La2Cu3Ge (space group Pmm2, no. 25) was studied in DFT (PBEsol), where its min. optical phonon freq. at Γ (imag. as negative) equals 69.36 cm-1, its electron-phonon mass enhancement parameter λ equals 0.533 and its electron mean free path at 300 K equals 4.011 nm.

Within DFT (PBEsol), Zr6AgP2 (space group P-62m, no. 189) is found to have a min. optical phonon freq. at Γ (imag. as negative) of 95.11 cm-1, a basal-plane ρ_e-ph at 300 K of 105.9 μΩ·cm, a phonon-limited electrical resistivity ρ_c at 300 K of 47.40 μΩ·cm, an electron-phonon mass enhancement parameter λ of 0.652 and an electron mean free path at 300 K of 2.419 nm.

Within hybrid DFT (HSE06), HfZr2Ru3 (space group P4/mmm, no. 123) is found to have a min. optical phonon freq. at Γ (imag. as negative) of 85.59 cm-1.

MgZn4Se3Te2 (space group R3m, no. 160) (-2% biaxial strain in the (0001) plane) was studied in PET-OMat-S (machine-learned potential), where its min. optical phonon freq. at Γ (imag. as negative) equals 19.72 cm-1.

Within DFT (PBEsol), AlGa3TiO8 (space group Cm, no. 8) is found to have a min. optical phonon freq. at Γ (imag. as negative) of 71.66 cm-1, an average high-frequency dielectric constant of 4.302 and a long-wavelength index of refraction (isotropic average) of 2.074.

KLi2Bi (space group Pmmn, no. 59) was studied in DFT (PBEsol), where its min. optical phonon freq. at Γ (imag. as negative) equals 54.36 cm-1, its Tr(κ_L)/3 at 300 K equals 1.692 W/m-K and its average lattice thermal conductivity of the isotopically pure crystal at 300 K equals 1.703 W/m-K.

In the lab, Lu2O3 (Ia-3) shows an electronic permittivity of 4 and a refractive index of 1.9349 (single crystal, at 589.3 nm, small-prism refractometry). lutetium oxide (space group C2/m, no. 12) was studied in DFT (PBEsol), where its min. optical phonon freq. at Γ (imag. as negative) equals 46.26 cm-1, its average high-frequency dielectric constant equals 4.557 and its long-wavelength index of refraction (isotropic average) equals 2.135.

Within hybrid DFT (HSE06), Mg4SnSb (space group P4/mmm, no. 123) is found to have a min. optical phonon freq. at Γ (imag. as negative) of 74.78 cm-1.

In3GaAlSb5 (space group Imm2) was studied in PET-OMAD-S (machine-learned potential), where its min. optical phonon freq. at Γ (imag. as negative) equals 37.65 cm-1, its Tr(κ_L)/3 at 300 K equals 7.648 W/m-K and its average lattice thermal conductivity of the isotopically pure crystal at 300 K equals 7.690 W/m-K.

TlInS (space group Cmcm, no. 63) (-0.8% biaxial strain in the (001) plane) was studied in PET-OMAD-S (machine-learned potential), where its min. optical phonon freq. at Γ (imag. as negative) equals 27.39 cm-1.

Within DFT (PBEsol), Ge4S2SeTe (space group Cm, no. 8) is found to have a min. optical phonon freq. at Γ (imag. as negative) of 57.63 cm-1.

Within HISS, Y2C3N6 (space group C2/m, no. 12) (-4.5% biaxial strain in the (001) plane) is found to have a min. optical phonon freq. at Γ (imag. as negative) of 123.8 cm-1.

Within SevenNet-l3i5 (machine-learned potential), Cs2KZrOBr5 (space group I4mm, no. 107) is found to have a min. optical phonon freq. at Γ (imag. as negative) of -29.43 cm-1.

Sc4NbV3Si4 (space group I-42m) was studied in DFT (PBEsol), where its min. optical phonon freq. at Γ (imag. as negative) equals 131.4 cm-1.

Cd3Zn2Se2Te3 (space group Imm2, no. 44) (-1% biaxial strain in the (010) plane) was studied in hybrid DFT (HSE06), where its min. optical phonon freq. at Γ (imag. as negative) equals 30.13 cm-1.

Within DFT (PBEsol), Ti4PtZn (space group P4/mmm) is found to have a min. optical phonon freq. at Γ (imag. as negative) of 100.7 cm-1, a basal-plane ρ_e-ph at 300 K of 31.64 μΩ·cm, a phonon-limited electrical resistivity ρ_c at 300 K of 65.84 μΩ·cm, an electron-phonon mass enhancement parameter λ of 0.479 and an electron mean free path at 300 K of 3.354 nm.